DFT (PBEsol) predicts that rhombohedral tetraaluminium tricarbide has a lowest zone-center optical phonon frequency (negative if imaginary) of 167.7 cm⁻¹, an isotropic average of the lattice thermal conductivity tensor at 300 K of 25.59 W/mK, a κL (⊥ c, 300 K) of 26.30 W/mK, a c-axis lattice thermal conductivity at 300 K of 24.16 W/mK and an orientation-averaged phonon thermal conductivity at 300 K for isotopically pure material of 25.64 W/mK.
MACE-MPA-0 (machine-learned potential) gives Li2CGe (space group P63/mmc) a lowest zone-center optical phonon frequency (negative if imaginary) of 34.52 cm⁻¹.
PET-OMAD-S (machine-learned potential) predicts that intermetallic Ti2NbRu3 (space group P4/mmm) has a lowest zone-center optical phonon frequency (negative if imaginary) of 103.6 cm⁻¹.
r2SCAN meta-GGA gives hexagonal magnesium diboride (-2.4% biaxial strain in the (11-20) plane, other dimensions held) a lowest zone-center optical phonon frequency (negative if imaginary) of 366.3 cm⁻¹, a total EPC strength λ of 0.619 and an electron mean free path λ (300 K) of 21.81 nm. Measurements on unstrained MgB2 (P6/mmm) find an electron–phonon coupling constant of 0.89 (polycrystal, 87.7% dense, by McMillan's formula, McMillan formula with Tc = 39 K).
DFT (PBE) gives ordered AlAs0.25P0.75 (space group P-43m) (on the lattice of Ga4AsP3) a lowest zone-center optical phonon frequency (negative if imaginary) of 120.7 cm⁻¹, an average ε∞ of 8.460, a mean long-wavelength refractive index of 2.909 and a linear birefringence (e-ray index minus o-ray index) of 0.000.
PET-MAD-S 1.6 (machine-learned potential) predicts that the osmium ruthenium arsenide OsRuAs4 (space group P2/m) (+1.5% uniaxial strain along [001], other dimensions held) has a lowest zone-center optical phonon frequency (negative if imaginary) of 131.8 cm⁻¹.
PET-OMAD-S (machine-learned potential) gives α-Zr (space group P63/mmc) (at 4 GPa) a lowest zone-center optical phonon frequency (negative if imaginary) of 59.01 cm⁻¹.
DFT (PBEsol) predicts that w-boron nitride has a lowest zone-center optical phonon frequency (negative if imaginary) of 468.0 cm⁻¹, an isotropic average of the lattice thermal conductivity tensor at 300 K of 726.4 W/mK, a κL (⊥ c, 300 K) of 740.7 W/mK, a c-axis lattice thermal conductivity at 300 K of 698.0 W/mK and an orientation-averaged phonon thermal conductivity at 300 K for isotopically pure material of 1348 W/mK. Measurements on BN (P63/mmc) find a thermal conductivity of 3.3 W/(m K) (along c, 295 K, thermoreflectance). Measurements on BN (cubic, F-43m) find a thermal conductivity of 600 W/(m K) (300 K). Measurements on BN (hexagonal, P63/mmc) find a thermal conductivity of 400 W/(m K) (in the basal plane).
DFT-LDA predicts that HfPt2Sn (space group Fm-3m) has a lowest zone-center optical phonon frequency (negative if imaginary) of 41.26 cm⁻¹.
vdW-DF2 predicts that calcium nitride chloride (space group R-3m) (on the lattice of Sr2NCl) has a lowest zone-center optical phonon frequency (negative if imaginary) of 56.04 cm⁻¹.
DFT (PBEsol) gives β-trilithium antimonide a lowest zone-center optical phonon frequency (negative if imaginary) of 176.3 cm⁻¹.
PET-OMAD-S (machine-learned potential) predicts that B2 ruthenium monosilicide (+0.75% uniaxial strain along [110]) has a lowest zone-center optical phonon frequency (negative if imaginary) of 225.4 cm⁻¹.
DFT-LDA predicts that ordered In0.5Ga0.5Se (space group R3m) (-0.8% biaxial strain in the (0001) plane) has a lowest zone-center optical phonon frequency (negative if imaginary) of 47.40 cm⁻¹.
SevenNet-0 (machine-learned potential) predicts that NiHI (space group P63/mmc) (remark: doubtful: it relaxed to a cell whose proportions differ from the given one's by over 8%) has a lowest zone-center optical phonon frequency (negative if imaginary) of -356.3 cm⁻¹.
DFT (PBEsol) predicts that the tantalum molybdenum nitride TaMo2N3 (space group P-62m) has a lowest zone-center optical phonon frequency (negative if imaginary) of 158.6 cm⁻¹, a ρph(300 K) in the ab plane of 23.13 uOhm cm, a phonon contribution to the c-axis resistivity at 300 K of 23.54 uOhm cm, a total EPC strength λ of 0.695 and an electron mean free path λ (300 K) of 3.937 nm.
PET-OMat-S (machine-learned potential) gives intermetallic Nb2IrCu (space group Pmm2) a lowest zone-center optical phonon frequency (negative if imaginary) of 49.16 cm⁻¹.
DFT-LDA gives B2NP (space group P-4m2) a lowest zone-center optical phonon frequency (negative if imaginary) of 407.6 cm⁻¹.
DFT (PBEsol) predicts that β-Sn (space group I41/amd) (at 1 GPa) has a lowest zone-center optical phonon frequency (negative if imaginary) of 45.52 cm⁻¹.
DFT (PBE) gives the hafnium tin oxide Hf3SnO8 (space group I-42m) a lowest zone-center optical phonon frequency (negative if imaginary) of 47.93 cm⁻¹.
DFT (PBEsol) gives quartz (silicon(IV) oxide) (space group P3121) (+2% biaxial strain in the (0001) plane) a lowest zone-center optical phonon frequency (negative if imaginary) of 107.4 cm⁻¹.
PET-OMat-S (machine-learned potential) gives intermetallic Ag3Rh (space group P-6m2) a lowest zone-center optical phonon frequency (negative if imaginary) of 46.44 cm⁻¹.
PET-OMat-S (machine-learned potential) predicts that HfZrCSi (space group P4/mmm) has a lowest zone-center optical phonon frequency (negative if imaginary) of -29.18 cm⁻¹.
DFT (PBEsol) predicts that gallium(III) antimonide (-2% biaxial strain in the (001) plane) has a lowest zone-center optical phonon frequency (negative if imaginary) of 225.9 cm⁻¹.
DFT (PBE) predicts that cubic double perovskite barium yttrium niobate has a lowest zone-center optical phonon frequency (negative if imaginary) of -87.73 cm⁻¹, an average ε∞ of 4.800, a mean long-wavelength refractive index of 2.191 and a linear birefringence (e-ray index minus o-ray index) of 0.000.
DFT (PBEsol) gives the strontium indium tantalum oxide Sr2InTaO6 (space group I4/m) a lowest zone-center optical phonon frequency (negative if imaginary) of -79.22 cm⁻¹.
DFT (PBEsol) predicts that sodium azide (space group R-3m) (+2% uniaxial strain along [11-20]) has a lowest zone-center optical phonon frequency (negative if imaginary) of 121.8 cm⁻¹.
Vashishta (force field) gives indium monophosphide (-2% uniaxial strain along [111]) a lowest zone-center optical phonon frequency (negative if imaginary) of 324.6 cm⁻¹.
MACE-MPA-0 (machine-learned potential) gives LaMg2Ge2 (space group P-3m1) a lowest zone-center optical phonon frequency (negative if imaginary) of 84.07 cm⁻¹.
DFT-LDA predicts that InB2N3 (space group P3m1) has a lowest zone-center optical phonon frequency (negative if imaginary) of 146.3 cm⁻¹.
MACE-MPA-0 (machine-learned potential) gives NbWAlC (space group P63mc) a lowest zone-center optical phonon frequency (negative if imaginary) of 62.65 cm⁻¹.
PET-MAD-S 1.6 (machine-learned potential) gives intermetallic Mo2RhPt (space group P4mm) a lowest zone-center optical phonon frequency (negative if imaginary) of 56.93 cm⁻¹.
DFT (PBEsol) gives CuScO2 (space group R-3m) a lowest zone-center optical phonon frequency (negative if imaginary) of -118.2 cm⁻¹.